{"formula": "Sr2Se3", "sg": "P-1", "xc": "r2SCAN+rVV10", "cell volume per atom [Å^3/atom]": 29.7}
{"formula": "CaCo2SiSb", "sg": "#107", "xc": "BEEF-vdW", "cell volume per atom [Å^3/atom]": 17.5}
{"formula": "LiNbO3-type ZnTiO3", "sg": "#161", "xc": "DFT-PBEsol", "cell volume per atom [Å^3/atom]": 10.2}
{"formula": "ZnWO4", "sg": "P2/c", "case": "-2% biaxial strain in the (010) plane", "observed": "unstrained ZnWO4 (P2/c): volume = 11.07 Å³/atom (293 K, diffraction)", "xc": "DFT-HSE06", "cell volume per atom [Å^3/atom]": 10.9}
{"formula": "Bi2SbS4Cl", "sg": "#12", "xc": "r2SCAN+rVV10", "cell volume per atom [Å^3/atom]": 23.8}
{"formula": "BiFeO3", "sg": "#148", "observed": "BiFeO3 (R3c): volume = 12.47 Å³/atom (295 K, diffraction)", "xc": "r2SCAN+U", "cell volume per atom [Å^3/atom]": 15.6}
{"formula": "CsRb2BiF6", "sg": "#146", "xc": "PET-MAD-S 1.6 (machine-learned potential)", "cell volume per atom [Å^3/atom]": 23.4}
{"formula": "Ag2AuF6", "sg": "#15", "xc": "DFT-r2SCAN", "cell volume per atom [Å^3/atom]": 15.8}
{"formula": "Ba2CaNpS6", "sg": "P21/c", "xc": "r2SCAN+rVV10", "cell volume per atom [Å^3/atom]": 27.0}
{"formula": "ZrCuAuAl", "sg": "#186", "xc": "DFT-r2SCAN", "cell volume per atom [Å^3/atom]": 16.9}
{"formula": "Ba4Nd2Cu5TaO14", "sg": "#127", "xc": "DFT-r2SCAN", "cell volume per atom [Å^3/atom]": 14.2}
{"formula": "Sr2RhIr2", "sg": "#71", "xc": "DFT-r2SCAN", "cell volume per atom [Å^3/atom]": 22.6}
{"formula": "ZrPd3", "sg": "#221", "observed": "ZrPd3 (P63/mmc): volume = 15.74 Å³/atom (diffraction)", "xc": "DFT-r2SCAN", "cell volume per atom [Å^3/atom]": 16.0}
{"formula": "HfPdCuSi2", "sg": "#119", "xc": "r2SCAN-L", "cell volume per atom [Å^3/atom]": 14.9}
{"formula": "AgGaO2", "sg": "Pna21", "case": "+0.5% biaxial strain in the (100) plane", "observed": "unstrained AgGaO2 (Pna21): volume = 13.59 Å³/atom (293 K, diffraction)", "xc": "DFT-r2SCAN", "cell volume per atom [Å^3/atom]": 13.7}
{"formula": "C11H11N9O3", "sg": "P-1", "xc": "r2SCAN+rVV10", "cell volume per atom [Å^3/atom]": 9.1}
{"formula": "Ni3In4Sn", "sg": "#99", "xc": "MACE-MPA-0 (machine-learned potential)", "cell volume per atom [Å^3/atom]": 18.8}
{"formula": "La2IrNi", "sg": "#160", "xc": "HSE06+D3(BJ)", "cell volume per atom [Å^3/atom]": 25.5}
{"formula": "TlPbI3", "sg": "#63", "observed": "volume = 40.81 Å³/atom (diffraction)", "xc": "HSEsol", "cell volume per atom [Å^3/atom]": 40.2}
{"formula": "ZrNH", "sg": "#216", "xc": "DFT-r2SCAN", "cell volume per atom [Å^3/atom]": 10.5}
{"formula": "PtCu3Al4", "sg": "#123", "xc": "DFT-HSE06", "cell volume per atom [Å^3/atom]": 13.7}
{"formula": "Cu3In", "sg": "#194", "xc": "SevenNet-l3i5 (machine-learned potential)", "cell volume per atom [Å^3/atom]": 14.3}
{"formula": "In4GaP2Sb3", "sg": "#160", "case": "+2% biaxial strain in the (0001) plane", "xc": "DFT (LDA)", "cell volume per atom [Å^3/atom]": 29.7}
{"formula": "MnFeSi", "sg": "#156", "xc": "DFT-r2SCAN", "cell volume per atom [Å^3/atom]": 10.7}